r2SCAN run on MgNb2O6 [Pbcn], no spin finished: computed band gap = 2.83 eV; vs expt.: MgNb2O6 (Pbcn): optical gap 4.2 eV (single crystal, 15 K, optical absorption edge)
HSE06 run on C7H6N4 [P21/c] finished: computed band gap = 4.18 eV
HSE06 run on LiInSnSe4 [I-4] finished: computed band gap = 2.30 eV
HSE06 run on ZnSi0.125Ge0.875N2 [Pna21], random alloy finished: computed band gap = 3.46 eV
HSE06 run on Pb0.875Cr0.125S [Fm-3m], random alloy finished: computed band gap = 0.70 eV
HSE06 run on ordered Cr2Al0.5Ga0.5 [P4/nmm] finished: computed band gap = 0.00 eV
HSEsol run on Ir2CoPdSi2 [P3m1], -3% biaxial strain in (0001), no Poisson relaxation finished: computed band gap = 0.00 eV
PBEsol run on ordered BePbP1.5Sb0.5 [C2], in the unit cell of Be2Sn2P3Sb finished: computed band gap = 0.00 eV
r2SCAN run on ordered Mg0.5Zn2.5Au [Immm] finished: computed band gap = 0.00 eV
HISS run on Bi2Te3 [R3m], sheet, 2L finished: computed band gap = 1.14 eV; vs expt.: Bi2Te3 (rhombohedral tetradymite, R-3m): band gap 0.14 eV (film, 10 layers, 300 K, ARPES)
HSE06 run on Ho(IO3)3 [P21/c] (remark: 4f levels left out) finished: computed band gap = 5.05 eV
HSE06 run on Sc2FePdC [P4/mmm] finished: computed band gap = 0.00 eV
HSE06 run on TiSn3S6Se2 [C2/m] finished: computed band gap = 1.07 eV
r2SCAN run on ordered Ba1.5Ca1.5MoN4 [P212121] finished: computed band gap = 2.64 eV
PBEsol run on Ti3S [Cmcm] finished: computed band gap = 0.00 eV; vs expt.: Ti3S (phase not stated): band gap 0 eV (metallic, no gap)
HSE06 run on CrGeON [P4/mmm] finished: computed band gap = 0.00 eV
LDA run on CuPdP [F-43m] finished: computed band gap = 0.00 eV
LDA run on Ti6O [P-31m], [11-20] axis strained uniaxially by +2% finished: computed band gap = 0.00 eV
HSE06 run on Nb3SIBr6 [P3m1] finished: computed band gap = 1.58 eV
HSE06 run on LaIr2Zn2 [I4/mmm], [100], [001] shear strain component = +5.4% finished: computed band gap = 0.00 eV
PBEsol run on Ca2Ta2O7 [Fd-3m] finished: computed band gap = 2.35 eV
WC run on HfGeO4 [P-421m] finished: computed band gap = 2.34 eV
HSE06 run on AuCuHgSiS4 [I-4] finished: computed band gap = 1.20 eV
HSE06 run on lithium niobite (LiNbO2), (10-10) biaxial strain, ε = -1% finished: computed band gap = 2.35 eV
HSE06 run on CaAuSi [Pmma] finished: computed band gap = 0.00 eV
GW (G₀W₀@r²SCAN) run on Ga2Te5 [C2/m] finished: computed band gap = 0.91 eV; vs expt.: Ga2Te5 (I4/m): smallest direct gap 1.36 eV (film, optical absorption corrected for scattering)
evGW0 run on MgTiN2 [R-3m] finished: computed band gap = 1.49 eV
mBEEF run on Mg6SSeTe4 [P3m1] finished: computed band gap = 2.70 eV
r2SCAN run on Ru2Si3 [P-3m1] finished: computed band gap = 0.00 eV; vs expt.: Ru2Si3 (orthorhombic, Pbcn): band gap 0.7 eV (resistivity vs temperature)
HSE06 run on MnH2Br4 [P-1] finished: computed band gap = 4.23 eV
HSE06 run on Ag2Nb4O11 [R3c] finished: computed band gap = 3.83 eV; vs expt.: band gap 3.1 eV
an optimally tuned hybrid with spin-orbit coupling run on Rb2Sn2Te3 [C2/c] finished: computed band gap = 1.12 eV